rock-salt NaCl (Fm-3m): theory against experiment

Debye temperature
- calculated, HSE06: 312 K
- calculated, BLYP: 295 K
- calculated, TPSS: 296.1 K
- calculated, PBE0: 313 K
- calculated, MS2: 333 K
- calculated, HSEsol: 318 K
- calculated, AM05: 297 K
- calculated, SCAN: 340 K
- calculated, r2SCAN+D4: 329 K
- calculated, PBE+D3: 312.4 K
- calculated, PBE: 302.5 K
- calculated, PBEsol: 310.6 K
- calculated, rev-vdW-DF2: 318 K
- calculated, LDA: 331.9 K
- lab: 281 K (rock salt)
- lab: 278 K (NaCl type, 298 K, diffraction, X-ray Debye-Waller factors)

Density
- calculated, r2SCAN+rVV10: 2.25 g/cm³
- calculated, r2SCAN: 2.218 g/cm³
- calculated, PBE: 2.103 g/cm³
- calculated, PBE0: 2.15 g/cm³
- calculated, LDA: 2.38 g/cm³
- calculated, HSE06: 2.15 g/cm³
- calculated, PBEsol: 2.206 g/cm³
- calculated, r2SCAN0: 2.21 g/cm³
- lab: 2.17 g/cm³ (halite, 298 K)

Longitudinal speed of sound
- calculated, r2SCAN: 4.79 km/s
- calculated, PBEsol+SOC: 4.585 km/s
- calculated, PBE: 4.513 km/s
- calculated, optB88-vdW: 4.76 km/s
- calculated, vdW-DF2: 4.76 km/s
- calculated, r2SCAN+rVV10: 4.88 km/s
- calculated, rev-vdW-DF2: 4.68 km/s
- calculated, LDA: 4.86 km/s
- calculated, RPBE: 4.32 km/s
- calculated, PBEsol: 4.589 km/s
- calculated, BLYP: 4.43 km/s
- calculated, MACE-MPA-0 (machine-learned potential): 4.347 km/s
- calculated, r2SCAN+D4: 4.82 km/s
- calculated, MS2: 4.87 km/s
- lab: 4.5 km/s (halite)
- lab: 4.6 km/s (halite)
- lab: 4.536 km/s (295 K, Voigt-Reuss-Hill average of measured elastic constants)
- lab: 4.51 km/s (halite)

Heat capacity at 300 K
- calculated, PET-OMAD-S (machine-learned potential): 50.34 J/(K mol NaCl)
- calculated, LDA: 49.64 J/(K mol NaCl)
- calculated, PBE: 51.06 J/(K mol NaCl)
- calculated, PBEsol: 50.48 J/(K mol NaCl)
- calculated, r2SCAN+rVV10, quasi-harmonic to first order, at constant pressure, with the electrons' part, if any: 49.8 J/(K mol NaCl)
- lab: 50.8 J/(mol K) (heat capacity, 293 K)
- lab: 50.5 J/(mol K) (heat capacity, 298 K)
- lab: 50.5 J/(mol K) (heat capacity, 298.15 K, evaluated compilation)

C12
- calculated, revPBE+D3: 8.6 GPa
- calculated, r2SCANh: 11.6 GPa
- calculated, PBEsol: 11.34 GPa
- calculated, rev-vdW-DF2: 10.7 GPa
- calculated, LDA: 13.02 GPa
- calculated, vdW-DF-cx: 9.2 GPa
- calculated, PBE0: 12.1 GPa
- calculated, r2SCAN: 11.7 GPa
- calculated, PBE: 11.84 GPa
- calculated, MS2: 12.9 GPa
- calculated, r2SCAN+rVV10: 11.4 GPa
- calculated, PBEsol+D3(BJ): 9.97 GPa
- calculated, HSEsol: 11.8 GPa
- calculated, revTPSS: 10.2 GPa
- lab: 12.7 GPa (NaCl type, single crystal)
- lab: 13 GPa (rock-salt, 298 K)
- lab: 11.23 GPa (4.2 K)

Lattice thermal conductivity at 300 K
- calculated, r2SCAN: 6.565 W/(m K)
- calculated, PET-OMAD-S+D3(BJ) (machine-learned potential): 7.28 W/(m K)
- calculated, PBEsol: 5.311 W/(m K)
- calculated, PET-MAD-S 1.6 (machine-learned potential): 5.287 W/(m K)
- lab: 0.064 W/(cm K), or 6.4 W/(m K) (thermal conductivity, 273 K, lattice part)
- lab: 6.3 W/(m K) (thermal conductivity, rock salt, 273 K, sample pressed at 8000 atm)

Lattice constant a
- calculated, r2SCANh: 5.606 Å
- calculated, r2SCAN: 5.586 Å
- calculated, PBE0: 5.649 Å
- calculated, vdW-DF3-opt2: 5.592 Å
- calculated, PBEsol: 5.603 Å
- calculated, LDA: 5.463 Å
- calculated, HSEsol: 5.584 Å
- calculated, LAK: 5.553 Å
- calculated, revTPSS: 5.658 Å
- calculated, BLYP: 5.761 Å
- calculated, optB88-vdW: 5.609 Å
- calculated, PBE: 5.693 Å
- calculated, vdW-DF2: 5.676 Å
- calculated, HSE06: 5.654 Å
- lab: 5.64 Å

Entropy at 300 K
- calculated, PBEsol: 71.8 J/(K mol NaCl)
- calculated, PET-OMAD-S (machine-learned potential): 72.32 J/(K mol NaCl)
- calculated, PBE: 74.3 J/(K mol NaCl)
- calculated, LDA: 67.96 J/(K mol NaCl)
- lab: 17.2 cal/(mol K) (standard entropy, 298 K, heat capacity integration)

Cohesive energy
- calculated, diffusion Monte Carlo, on the r2SCAN structure: 3.35 eV/atom
- calculated, AFQMC, on the r2SCAN structure: 3.38 eV/atom
- calculated, AFQMC on cohesion (with the RPA's size correction): 3.38 eV/atom
- calculated, PBE: 3.1 eV/atom
- calculated, diffusion Monte Carlo on cohesion (with LDA's fixed nodes): 3.33 eV/atom
- calculated, r2SCAN+rVV10: 3.37 eV/atom
- calculated, RPA, on the r2SCAN structure: 3.23 eV/atom
- calculated, the RPA on formation and cohesion (on r2SCAN's orbitals): 3.23 eV/atom
- calculated, r2SCAN: 3.28 eV/atom
- lab: 3.3 eV per atom
- lab: 3.2 eV per atom (single crystal, from experimental ionic cohesive energy, ionization energy and electron affinity)
- lab: 3.19 eV per atom
- lab: 3.4 eV per atom (rock-salt)

Melting point
- calculated, r2SCAN: 1044 K
- lab: 1074 K (CRC Handbook value)
- lab: 800 °C, or 1073 K (approximate, rounded value)
- lab: 803 °C, or 1076 K (NaCl type)